DFT results

When Al2 S3 (hexagonal, P63mc) is measured, the density is 2.37 g/cm³. Calculations on Al2 S3 (space group C2/m) with r2SCAN meta-GGA yield a mass per unit volume of 2.770 g/cc, an average nearest-neighbor distance of 2.362 Å, a cell parameter a of 6.028 Å, a b lattice parameter of 10.43 Å, a lattice parameter c of 6.093 Å and a lattice angle β of the conventional cell of 110.0 deg.
With r2SCAN meta-GGA, we obtain for Fe2 Si1(11-20) surface (space group P-62m) (terminated by 2 Fe over 3 Si) a workfunction of 4.15 eV.
Experiment gives ZrSiO4 (I41/amd) a highest zone-centre phonon of 1008 cm⁻¹ (zircon, tetragonal, Raman spectroscopy). Calculations on ZrSiO4 (space group I41/amd) with r2SCAN meta-GGA (remark: without LO-TO splitting) yield a highest phonon wavenumber at q = 0 (without LO–TO splitting) of 1011 cm⁻¹.
With DFT (PBEsol), we obtain for Cl1 N3 Pb1 (space group P2_1/m) (remark: without LO-TO splitting) a highest phonon wavenumber at q = 0 (without LO–TO splitting) of 2085 cm⁻¹.
With r2SCAN+U, we obtain for Ni2Fe3V(PO4)6 (space group R3) a NN P–O separation of 1.50 Å, a NN V–O separation of 1.79 Å, a NN Fe–O separation of 1.91 Å and a NN Ni–O separation of 2.10 Å.
With r2SCAN meta-GGA, we obtain for Ga4 Pt1 Rh1 Y2 (space group Amm2) a formation energy per atom of -0.93 eV/atom.
Calculations on La3Lu2Al3O12 (space group Ia-3d) with PBEsol, at the ground state's structure yield a predicted Ce³⁺ 5d level position below the host CBM of 0.23 eV.
Calculations on BaCaZnP2 (space group Cmc21) with r2SCAN+rVV10 yield a root-mean-square displacement of zinc atoms along a at 298 K of 0.091 Å, an rms displacement u_rms of Zn along [010] at T = 298 K of 0.119 Å, a root mean square atomic displacement (Zn, ∥ c, 298 K) of 0.107 Å, a root-mean-square displacement of phosphorus atoms along a at 298 K of 0.087 Å, an rms displacement u_rms of P along [010] at T = 298 K of 0.110 Å and a root mean square atomic displacement (P, ∥ c, 298 K) of 0.102 Å.
With HSE06 hybrid DFT, we obtain for Cu3 Pd3 Pt1 (space group R-3) a theoretical band gap of 0.00 eV.
With r2SCAN meta-GGA, we obtain for Ga2 Mn2 Sn1 (space group C2/m) a main component Vzz of the EFG tensor at Mn of 2.09 ×10²¹ V/m², an EFG asymmetry (Mn) of 0.72, an abs(CQ) for Mn of 16.6 MHz, a highest-frequency Mn NQR line of 4.62 MHz, a main component Vzz of the EFG tensor at Ga of -9.90 ×10²¹ V/m² and an EFG asymmetry (Ga) of 0.14.
Calculations on a film of MgEr on GaN(000-1) with r2SCAN with HSE06 band edges (remark: this method failed its lab check; 4f levels left out) yield an n-type Schottky barrier of 0.75 eV and a p-type Schottky barrier of 2.40 eV.
Calculations on the Ti3C2Cl2–single-layer ZrSe2 interface with r2SCAN+rVV10 yield an ideal work of separation (unrelaxed) of 0.246 J m⁻², a height of the monolayer above the substrate surface of 3.38 Å, a contact work function of 4.53 eV and a vacuum level shift on adding the 2D layer of 0.655 eV.
Calculations on As1 Cs2 Li1 (space group Cmcm) with r2SCAN+rVV10 yield a ΔE(VB1–VB2) of 0.00 eV.
With r2SCAN meta-GGA, we obtain for Cu1 La1 S3 Sr1 (space group Pnma) an energy above the hull (EAH) of 0.0 meV atom⁻¹, a cohesive energy per atom of 5.06 eV/atom and a mass per unit volume of 4.77 g/cc.
Calculations on TiSHCl (space group R3m) (-1.6% biaxial strain in the (0001) plane) with DFT-LDA yield a theoretical band gap of 1.19 eV.
Calculations on Pb8 S11 (space group C2) (temperature: 300, bands: hse06, carriers: holes, doping: 19) with strained cells' stresses (r2SCAN+rVV10) yield a longitudinal modulus M passed to AMSET of 65 GPa.
Calculations on Ge1 Nb1 Pt1(210) surface (space group Pnma) with r2SCAN meta-GGA yield a workfunction of 4.68 eV.
Calculations on Zr2Ni3Sn2 (space group R3m) with r2SCAN meta-GGA yield an unscreened intraband plasma energy of 2.21 eV, a lowest plasmon energy of 15.38 eV, a solar absorptance of an opaque sample of 52 %, a VLT (10 nm film) of 24 %, a hyperbolic spectral bandwidth Δ(ħω) of 0.00 eV and an average imaginary part of the interband relative permittivity (800–2500 nm) of 23.
Calculations on Li2(BF4)F (space group I41/amd) with r2SCAN meta-GGA (remark: without LO-TO splitting) yield a highest phonon wavenumber at q = 0 (without LO–TO splitting) of 1106 cm⁻¹.
Calculations on phoenicochroite (Pb2CrO5) (carriers: holes) with HSE06 hybrid DFT (remark: or more) yield a largest principal hole effective mass (HSE06) of 50 m0.
Calculations on Cl7 Tl4 Y1 (space group C2/m) with r2SCAN+rVV10 yield a mean atomic volume of 30.2 Å3/atom.
With r2SCAN meta-GGA, we obtain for Np1 O6 Pb1 Rb2 (space group Fm-3m) a density of states effective mass for electrons of 4.5 m0, an effective density of states in the conduction band at 300 K of 2.4e+20 cm⁻³, an energy distance to the next-lowest conduction band with the same spin orientation of 0.13 eV, a hole density-of-states effective mass of 36 m0, a VB effective density of states at 300 K of 5.5e+21 cm⁻³ and a spacing between the uppermost valence band and the next one of like spin of 0.32 eV.
With r2SCAN meta-GGA, we obtain for Ga1 Ir2 Zn5 (space group Immm) an unscreened intraband plasma energy of 5.07 eV, a minimum principal-axis bare plasma energy ħω_p,min of 3.43 eV, a lowest plasmon energy of 16.04 eV, a Q_LSP (−ε′/ε″) at 633 nm of 0.15, a solar absorptance of an opaque sample of 43 % and a VLT (10 nm film) of 32 %.
Calculations on ZrNiAgAl (space group P-3m1) with DFT (PBEsol) yield a formation energy per atom of -0.41 eV/atom.